Computed values

compound, symmetry, functional, isobaric heat capacity Cp at 300 K from r2SCAN with a Hubbard U correction [J/(mol K)], measured
BaMoO3, P4/mmm, "r2SCAN+U, quasi-harmonic to first order, at constant pressure, with the electrons' part, if any", 103.5, "BaMoO3 (cubic perovskite, Pm-3m): heat capacity 103.4 J/(mol K) (powder, 298 K, thermal-relaxation calorimetry)"
CaMn4O5, I-4, "r2SCAN+U, quasi-harmonic to first order, at constant pressure, with the electrons' part, if any", 206, -
PbNiF6, R-3, "r2SCAN+U, quasi-harmonic to first order, at constant pressure, with the electrons' part, if any", 172.8, -
Er2Mo2O7, P2_1, "r2SCAN+U, quasi-harmonic to first order, at constant pressure, with the electrons' part, if any", 217, -
La2MnTiO6, P2_1/c, "r2SCAN+U, quasi-harmonic to first order, at constant pressure, with the electrons' part, if any", 208, -
manganese aluminate spinel (MnAl2O4), Fd-3m, "r2SCAN+U, quasi-harmonic to first order, at constant pressure, with the electrons' part, if any", 121.8, "heat capacity 30.2 cal/(mol K) (spinel, 298 K)"
double perovskite barium manganese tungstate (Ba2MnWO6), -, "r2SCAN+U, quasi-harmonic to first order, at constant pressure, with the electrons' part, if any", 208, -
TiTaO4, P-42_1m, "r2SCAN+U, quasi-harmonic to first order, at constant pressure, with the electrons' part, if any", 114.0, -
Cu3Ge2Nb2O12, Pn-3, "r2SCAN+U, quasi-harmonic to first order, at constant pressure, with the electrons' part, if any", 357, -